[DFT (r2SCAN)] Be3RaO4 (space group P-62c, hexagonal): enthalpy of formation = -2.85 eV/atom
[DFT (r2SCAN)] GaLaTeO6 (space group P-31c, trigonal): enthalpy of formation = -2.24 eV/atom
[DFT (r2SCAN)] GaZn2Mg2 (space group Immm, orthorhombic): C44 = 24.3 GPa, C55 = 13.6 GPa, C66 = 47.5 GPa
[r2SCAN + SOC] hexaindium heptasulfide (space group P21/m, monoclinic), electrons as charge carriers (remark: The undoped crystal's own electrons and holes change the coefficient by 10 μV/K or more up to 10¹⁸ per cm³ at 600 K and up to 10¹⁹ at 900 K, and the second set's often at heavier doping and lower temperature too. Those values hang on the gap, and on giving electrons and holes the same relaxation time. r2SCAN usually makes a gap too narrow. HSE06 gives these bands a gap of 0.81 eV): (PF/τ)_max (300 K) = 6.5 ×10¹⁰ W/(m K² s), (PF/τ)_max (600 K) = 18 ×10¹⁰ W/(m K² s), (PF/τ)_max (900 K) = 29 ×10¹⁰ W/(m K² s)
[rVV10] Ti2MnTe6 (space group P-3m1), neutral Ti-on-Mn antisite, 36-atom cell: near-Fermi-level density of states (DOS, window half-width ≈ 0.4 eV) = 0.594 states/eV per atom, spin polarization near EF = 1.26 %, total spin magnetic moment of the cell = 8.801 μ_B, maximum site-projected spin moment = 3.049 μ_B
[DFT-PBEsol] InGa2Ni3 (space group P4/mmm, tetragonal): near-Fermi-level density of states (DOS, window half-width ≈ 0.4 eV) = 0.428 states/eV per atom, maximum zone-centre vibrational frequency of the computational cell = 247.4 cm-1
[r2SCAN + SOC] Cu4In3AlSe8 (space group P1), electrons (remark: The undoped crystal's own electrons and holes change the coefficient by 10 μV/K or more up to 10¹⁸ per cm³ at 600 K and up to 10¹⁹ at 900 K, and the second set's often at heavier doping and lower temperature too. Those values hang on the gap, and on giving electrons and holes the same relaxation time. r2SCAN usually makes a gap too narrow. HSE06 gives these bands a gap of 1.01 eV): absolute Seebeck coefficient S(T = 300 K) at doping level N = 1e+18 cm⁻³ = -160 μV K⁻¹, absolute Seebeck coefficient S(T = 300 K) at doping level N = 1e+19 cm⁻³ = -56 μV K⁻¹
[r2SCAN with HSE06 band edges] MgNa4TeO6 (space group C2, monoclinic), Al_Mg, at the defect's most favorable μ limit (remark: further charges may be stable): formation energy in the +1 charge state with the Fermi level at the valence band maximum = -2.15 eV, formation energy in the -1 charge state with the Fermi level at the valence band maximum = 6.15 eV
[DFT (r2SCAN)] Pd5CaGe2 (space group Immm, orthorhombic): absorptive part of the interband relative permittivity at 0.5 eV = 49, absorptive part of the interband relative permittivity at 0.75 eV = 44, absorptive part of the interband relative permittivity at 1 eV = 35, absorptive part of the interband relative permittivity at 1.25 eV = 30, absorptive part of the interband relative permittivity at 1.5 eV = 27, absorptive part of the interband relative permittivity at 2 eV = 18
[r2SCAN+rVV10] PdSr3Ba (space group Cmmm, orthorhombic): absorptive part of the interband relative permittivity at 3 eV = 3.7, absorptive part of the interband relative permittivity at 5 eV = 1.5
[DFT (r2SCAN)] GaLa2N3 (space group C2/c, monoclinic): electron DOS mass mde = 1.5 m₀, CB effective density of states at 300 K = 4.5e+19 cm⁻³, energy offset of the second conduction band from the first = 0.00 eV, hole mass = 1.2 m₀, hole density-of-states effective mass = 1.9 m₀, valence band effective density of states Nv at 300 K = 6.4e+19 cm⁻³
[PBEsol + SOC] NiV3Hf2 (space group R-3m, rhombohedral): TCR at 300 K = 0.37 % per K, resistivity ρ at T = 77 K = 9.4 μΩ-cm, resistivity of a 8 nm nanowire along the most favorable of the three axes at 300 K = 67 μΩ-cm, current-weighted carrier mean free path ℓ (300 K) = 2.3 nm, Drude relaxation time at 300 K = 7.7 fs, Wiedemann–Franz estimate of κe at T = 300 K = 11 W/(m·K)
[DFT (LDA)] tungsten diarsenide (space group C2/m, monoclinic), uniaxially strained by +2% along [010]: near-Fermi-level density of states (DOS, window half-width ≈ 0.2 eV) = 0.421 states/eV per atom
[r2SCAN+U] CoGe2F6 (space group C2/c): density = 3.97 g/cm^3
[DFT (r2SCAN)] Ti2SnO6 (space group P-31m): volume = 10.8 Å^3/atom
[DFT (r2SCAN)] L10 PtV: phonon-limited basal-plane resistivity at 300 K = 13.79 μΩ-cm, ρph(300 K) along c = 12.12 μΩ-cm, dimensionless electron–phonon coupling λel-ph = 0.365, average distance an electron travels between collisions at 300 K = 9.015 nm
[an optimally tuned hybrid (PBE-based, with a spin-orbit correction)] Be3MgTe4 (space group I-42m, tetragonal): calculated direct–fundamental bandgap difference (optimally tuned hybrid functional) = 0.00 eV
[OFR2] Pt3Zr2Ca (space group P4/mmm, tetragonal) (remark: doubtful: it includes the strain energy of another functional's geometry): enthalpy of formation = -0.98 eV/atom
[DFT (r2SCAN)] NaRbS (space group P4/nmm, tetragonal): shear modulus = 13 GPa, elastic modulus = 33 GPa
[r2SCAN+rVV10 with HSE06 band edges] WN(0001)/BaAl2O4(0001) (remark: this method failed a lab check: a barrier's change between two metals on one substrate): electron injection barrier = 1.44 eV, hole injection barrier = 4.19 eV
[r2SCAN+rVV10] Ba2YGaTe5 (space group Cmc21): average net Bader charge per Ba atom = 1.41 e, average net Bader charge per Y atom = 1.86 e, average net Bader charge per Ga atom = 0.67 e, average net Bader charge per Te atom = -1.07 e
[DFT (r2SCAN)] V2PbCs2O7 (space group R-3m, rhombohedral): distance to the convex hull = 27 meV per atom, atomization energy per atom = 5.12 eV/atom, density = 4.32 g/cm^3, ΔHf (incl. SOC) = -2.304 eV/atom
[r2SCAN+rVV10] AlIrCa2 (space group R3m, rhombohedral): enthalpy of formation = -0.48 eV/atom
[r2SCAN+U] YNiO3 (space group R-3c): Re εr at 633 nm wavelength = 2.1, ε2 at 633 nm = 3.3
[r2SCAN+U] MoMnLaCaO6 (space group Pc, monoclinic): electron effective mass = 10.00 m₀
[r2SCAN+U] V4FeCoO12 (space group P1, triclinic): slope of Eg versus pressure = -32.2 meV/GPa, calculated band gap volume deformation potential = 2.00 eV, calculated direct-gap volume deformation potential aV = 1.59 eV, logarithmic volume derivative of the magnetic moment = -0.02, bulk modulus (K) = 62.1 GPa
[r2SCAN+rVV10] 3R-tungsten(IV) sulfide (space group R3m, rhombohedral): upper limit of the phonon spectrum = 443 cm-1, ⟨ωph⟩ = 285 cm-1, θD (from mean phonon frequency) = 546 K, largest phonon band gap = 110 cm-1, zero-point energy = 53.0 meV per atom, heat capacity per unit mass at constant volume and 298 K = 0.254 J/g·K; vs measured: WS2 (2M (monoclinic, 1T' layers), C2/m): Debye temperature 213.4 K (powder, calorimetric, heat capacity)
[DFT (r2SCAN)] LuGe2 (space group Cmcm, orthorhombic): Ge 4p orbital occupancy per atom = 2.7, germanium 4p band centre (filled states only, Fermi level at zero) = -2.81 eV
[DFT (r2SCAN)] Ti2IrPt (space group Cmmm): absorptive part of the interband relative permittivity at 0.5 eV = 39, absorptive part of the interband relative permittivity at 0.75 eV = 22, absorptive part of the interband relative permittivity at 1 eV = 25, absorptive part of the interband relative permittivity at 1.25 eV = 22, absorptive part of the interband relative permittivity at 1.5 eV = 26, absorptive part of the interband relative permittivity at 2 eV = 26
[r2SCAN+rVV10 with HSE06 band edges] Au(001) on Y2SiO5(001) (X2 oxyorthosilicate structure): electron injection barrier = 4.01 eV
[HSEsol] MoNb4 (space group I4/m, tetragonal): lowest optical phonon frequency at Γ (imaginary shown as negative) = 166.2 cm-1
[r2SCAN+rVV10] Bi2Te3-type indium sesquitelluride (space group R-3m, rhombohedral): ⟨V_Bader⟩(In) = 20.5 Å³, ⟨V_Bader⟩(Te) = 37.9 Å³